Computed values

| Compound | Space group | System | Method | Remark | Result | experiment |
|---|---|---|---|---|---|---|
| iron tungsten silicide (Fe2WSi) | P4/mmm | - | r2SCAN | - | EFG Vzz (Fe) -3.15 ×10²¹ V/m²; EFG asymmetry parameter η at the Fe site 0.00; EFG Vzz (W) 19.2 ×10²¹ V/m²; EFG asymmetry parameter η at the W site 0.00; EFG Vzz (Si) -1.53 ×10²¹ V/m²; EFG asymmetry parameter η at the Si site 0.00 | - |
| Ca5Ge3O11 | P-1 | H interstitial defect (H(i)) | r²SCAN with HSE06 band edges | - | ε(1+/1-) − Ev 3.58 eV; Ec − ε(1+/1-) 1.61 eV | - |
| cadmium mercury selenide (Cd2HgSe3) | Cc | (001) in-plane biaxial strain of +1.5% | Stillinger-Weber (force field) | - | lowest ω_opt(Γ) (< 0 if imaginary) 59.93 1/cm | - |
| lutetium aluminum oxide (Lu3AlO6) | R-3 | electron carriers | HSE06+SOC | - | thermopower at 600 K for a doping level of 1e+18 cm⁻³ -466 μV/K; thermopower at 600 K for a doping level of 1e+19 cm⁻³ -271 μV/K; thermopower at 600 K for a doping level of 1e+20 cm⁻³ -107 μV/K | - |
| NaSc(CN2)2 | Pbcn | - | r2SCAN | - | energy above the ground-state hull 0.0 meV/atom; cohesive energy per atom 5.78 eV/atom; ρ_calc 2.42 g/cm^3 | - |
| Al3PBi2 | P4/mmm | - | r2SCAN | - | mean atomic volume 22 A^3/atom | - |
| Ca4SiN4 | P21/c | Si monovacancy (V(Si)) | r²SCAN with HSE06 band edges | - | number of unpaired electrons in the +4 charge state 0.00; number of unpaired electrons in the +3 charge state 1; number of unpaired electrons in the +2 charge state 0.00; number of unpaired electrons in the +1 charge state 1; number of unpaired electrons in the -1 charge state 1 | - |
| BeO(10-10) (P63mc)/Si(100) (Fd-3m) heterointerface | - | - | r²SCAN+rVV10 with HSE06 band edges | - | valence-band offset (BeO minus Si) -4.73 eV; conduction-band offset (BeO minus Si) 3.74 eV | - |
| L12 NbRh3 | - | - | r2SCAN | - | zero-point volume expansion 0.31 % of volume; mean atomic volume Vat (T = 300 K) 14.56 A^3/atom; crystal density (300 K) 11.45 g/cm^3; B_static 273 GPa; 0 K bulk modulus 269 GPa; 300 K bulk modulus 264 GPa | volume = 14.34 Å³/atom (diffraction) |
| NaBaHgBi intermetallic | F-43m | - | r2SCAN | - | CBM effective mass 0.19 m₀ | - |
| Ti2Ga/6H-SiC(0001) Schottky contact | - | - | r2SCAN | - | interface energy 1.00 J/m² | - |
| Ta2Mo intermetallic | P4/mmm | - | r2SCAN | - | ε2^inter(3 eV) 19; ε2^inter(5 eV) 17 | - |
| calcium tin hydride (Ca3SnH2) | Cmcm | - | r2SCAN | - | mean on-site force constant Φii of Ca 78 N/m; mean on-site force constant Φii of Sn 59 N/m; mean on-site force constant Φii of H 58 N/m | - |
| AgCuF6 | R-3 | - | r²SCAN shifted to the HSE06 gap | - | long-wavelength refractive index 2.25; high-frequency dielectric constant 5.05; refractive index at 589 nm 2.53; long-wavelength birefringence 0.087; birefringence at a wavelength of 589 nm 0.119; photon energy at which the direct absorption coefficient reaches 1 μm⁻¹ 3.11 eV | - |
| PtS | P42/mmc | Pr on Pt's site, in the growth that favours it most | r²SCAN with HSE06 band edges | further charges may be stable | E_form at the VBM (q = +1) 0.67 eV; E_form at the VBM (q = 0) 2.30 eV | - |
| KZnAs | P-6m2 | wavelength: 630, thickness: 600, diameter: 10, bias: 0.5, gap: HSE06, bands: semilocal | a photodiode's simulation (drift-diffusion, with HSE06's gap and AMSET on r²SCAN's bands) | - | bandwidth (BW) as a photodiode 54.32 GHz; QE at 630 nm 100 %; product of 3 dB bandwidth and QE 54.27 GHz; saturation photocurrent per unit area 4523.8 A/cm² | - |
| TaIn3 | I4/mmm | - | PET-OMat-S (machine-learned potential) | - | bulk elastic modulus 86 GPa | - |
| 15R-SiC | R3m | +1.5% shear strain between [11-20] and [1-100] | AK13 | - | CBM effective mass 0.39 m₀ | unstrained SiC (15R, R3m): electron mass = 1 m_e |
| niobium tungsten telluride (Nb2WTe6) | C2/m | - | r²SCAN+rVV10 | - | bulk elastic modulus 38 GPa | - |
| Sc6Au5Ga intermetallic | Cmmm | (010) slab, film 7.1 angstroms in thickness | optB88-vdW | - | workfunction 3.3 eV | - |
| nickel magnesium arsenide (NiMgAs) | F-43m | lattice parameters set to NiZnAs values | HSE06 | - | calculated band gap 0.0 eV | - |
| La2NiSn6 intermetallic | Amm2 | - | r2SCAN | - | n(La 5d) per atom summed over filled states 2.3; occupied La 5d band centre relative to EF -2.17 eV; n(La 4f) per atom summed over filled states 0.1; occupied La 4f band centre relative to EF -1.49 eV; n(Ni 3d) per atom summed over filled states 8.9; occupied Ni 3d band centre relative to EF -1.87 eV | - |
| cobalt magnesium carbide (Co3MgC) | Pm-3m | lattice parameters set to Co3ZnC values | r²SCAN+SOC | - | magnetization M 0.3 μ_B/atom | - |
| CrSb(10-10) (P63/mmc)/LiF(100) (Fm-3m) interface | - | - | r²SCAN+rVV10 with HSE06 band edges | this method failed a lab check: a barrier's change between two metals on one substrate | electron Schottky barrier 7.05 eV; hole Schottky barrier 4.80 eV | - |
| aluminum niobium telluride (AlNb4Te4) | Pbam | - | HSE06 | - | calculated band gap 0.0 eV | - |
| SrCa3Au intermetallic | Pm-3m | - | r2SCAN | - | total ms (with SOC) 0.07 μB per formula unit | - |
| calcium metasilicate-walstromite | - | - | the Bethe-Salpeter equation for an X-ray absorption spectrum (on r²SCAN's bands) | at one of O's 9 sites | BSE absorption cross-section at the first O K-edge peak 2.10 Mb | - |
| Ca2Pd3ZnAs4 | P-4m2 | - | r2SCAN | - | intraband plasma frequency 3.48 eV; RMS Fermi velocity 5.01 ×10⁵ m/s; λ × ρ0 21.7 ×10⁻¹⁶ Ω m²; minimum plasma frequency 2.85 eV; largest principal value of ωp 3.75 eV; ρλ along the most favorable axis 18.7 ×10⁻¹⁶ Ω m² | - |
| iridium vanadium oxide (Ir2VO7) | P21/c | - | r²SCAN+rVV10 | - | ρ_calc 8.09 g/cm^3; energy above the convex hull of competing phases 29 meV/atom; cohesive energy per atom 5.45 eV/atom; total DOS at the Fermi energy 0.37 per eV per atom | - |
| melt-quenched amorphous O60Ga40 | - | S-on-Ga substitution (S(Ga)) | HSE06 | this method failed its lab check; a learned potential made the glass | standard deviation of the thermodynamic transition level ε(+2/+1) with respect to the VBM, over sites 0.22 eV; standard deviation of the thermodynamic transition level ε(+3/+1) with respect to the VBM, over sites 0.15 eV | - |
| ZrMo3Se2Te6 | P3m1 | - | r²SCAN+rVV10 | - | lowest ω_opt(Γ) (< 0 if imaginary) 13.66 1/cm | - |
| Y4ZnAl3 intermetallic | P4/mmm | (110) slab, film 10.0 angstroms in thickness | HSEsol | - | average DOS within approximately ±0.2 eV of the Fermi level 0.403 states/eV per atom | - |